Computed values

PBEsol gives wakefieldite (YVO₄) (+1% biaxial strain in the (100) plane) a volume of 13.3 Å³/atom. In experiments on unstrained YVO4 (I41/amd), the volume is 13.28 Å³/atom (diffraction). r2SCAN gives SrMg₂₂Ga₆ (space group Fm3̄m, No. 225) a volume of 22.6 Å³/atom. OFR2 predicts that β-FeSe (space group P4/nmm) has a volume of 20.9 Å³/atom. When it is measured, the volume is 19.68 Å³/atom (293 K, diffraction). SOGGA gives HgCdSeTe (space group P3m1, No. 156) a volume of 31.1 Å³/atom. SOGGA11 predicts that CaFe2Si2 (space group I4/mmm) (-3% uniaxial strain along [001]) has a volume of 16.2 Å³/atom. PBEsol predicts that Cs₃RbNa₄Se₂Te₂ (space group I4mm, No. 107) has a volume of 35.2 Å³/atom. r²SCAN+rVV10 predicts that Sr8Sb4OF2 (space group I4/mmm) has a volume of 28.7 Å³/atom. PBEsol gives PbBiO2Cl (space group Cmcm) a volume of 19.2 Å³/atom. Experiment gives it a volume of 19.49 Å³/atom (diffraction). PBEsol predicts that CsCu₃S₂ (space group C2/m, No. 12) has a volume of 18.8 Å³/atom. r2SCAN predicts that ScAu₈Zn₂ (space group C2/m, No. 12) has a volume of 17.0 Å³/atom. r2SCAN gives LuIrAl (space group P6̄2m, No. 189) (-1.2% biaxial strain in the (0001) plane) a volume of 18.2 Å³/atom. r²SCAN+D3(BJ) predicts that Be₂SeS (space group Imma, No. 74) has a volume of 17.2 Å³/atom.